Simulation summary

Formula & Space group & System & Theory & Remark & V/N [Å3/atom] & measured \\
\hline
K3LiU2Se6 & C2/m & - & r²SCAN+rVV10 & - & 28.6 & - \\
orthorhombic In$_2$Se$_4$W & Pnma & spin polarization neglected & r²SCAN+rVV10 & - & 30.2 & - \\
Al5Bi2AsSe3 & Pmm2 & - & LDA & - & 26.9 & - \\
tetragonal GeS$_2$ & I$\bar{4}$2d & under biaxial strain of +1% in the (100) plane & r2SCAN & - & 24.6 & unstrained GeS2 (I-42d): volume = 22.88 Å³/atom (diffraction) \\
tetragonal Au$_2$RuSc$_3$ & P4/mmm & - & r2SCAN & - & 18.3 & - \\
YTl2 & Cmmm & - & r2SCAN & - & 26.7 & - \\
RbLuO2 & R-3m & - & r2SCAN & - & 16.2 & volume = 15.98 Å³/atom (diffraction) \\
hexagonal BaLiSi & P6$_3$/mmc & - & AM05 & - & 27.7 & - \\
Ca2Pd4Zn5 & Fmmm & - & r2SCAN & - & 18.3 & - \\
cubic Bi$_2$CCa$_6$ & Fm$\bar{3}$m & - & r²SCANh & - & 28.8 & - \\
orthorhombic Ag$_2$AsO$_8$PSr$_2$ & Amm2 & +1% uniaxial strain parallel to [010] & PBEsol & - & 14.5 & - \\
monoclinic BaO$_3$Pb$_2$ & C2/c & - & PBEsol & - & 21.1 & - \\
tetragonal CuMn & P4/mmm & - & SevenNet-l3i5 (machine-learned potential) & doubtful: it relaxed to a cell whose proportions differ from the given one's by over 8% & 13.3 & - \\
monoclinic Hf$_2$K$_2$MgTe$_6$ & C2/m & - & r²SCAN+rVV10 & - & 33.9 & - \\
orthorhombic La$_2$MgRh$_2$ & Immm & - & r2SCAN & - & 23.1 & - \\
monoclinic Ca$_2$MoO$_8$Se & P2/c & 2/2 SL & r2SCAN & - & 12.8 & - \\